Q: What does r2SCAN+SOC give for α-AlH3?
A: The r2SCAN gap with the coupling is 3.01 eV.
When it is measured, the optical gap is 3.72 eV (powder, UV-vis diffuse reflectance absorption edge).